First-principles data

DFT (LDA) predicts that bcc thallium has a volume of 27.2 Å³ per atom. In the lab, Tl (Im-3m) shows a volume of 29.25 Å³/atom (diffraction).
DFT (PBEsol) predicts that GaInN₂ (space group P-4m2) has a volume of 13.3 Å³ per atom.
DFT (r2SCAN) gives Na2CaCuH5 (space group I4/mcm) a volume of 11.3 Å³ per atom.
r2SCAN+rVV10 predicts that CsAg₃S₂ (space group P-3m1) has a volume of 29.0 Å³ per atom. Measurements on CsAg3S2 (C2/m) find a volume of 24.09 Å³/atom (diffraction).
DFT (r2SCAN) predicts that LaPtGe (space group Pnma) has a volume of 21.8 Å³ per atom.
DFT (r2SCAN) predicts that Y₃Au₃Sb₄ (space group I-43d) has a volume of 24.3 Å³ per atom. When Y3Au3Sb4 (I-43d) is measured, the volume is 23.66 Å³/atom (diffraction).
PET-OMat-S (machine-learned potential) gives rutile tin dioxide a volume of 12.6 Å³ per atom. In the lab, SnO2 (P42/mnm) shows a volume of 11.91 Å³/atom (diffraction).
revPBE+D3 gives zinc-blende silicon carbide ((110)-plane biaxial strain: +3%) a volume of 11.1 Å³ per atom. In experiments on unstrained SiC (F-43m), the volume is 10.35 Å³/atom (diffraction).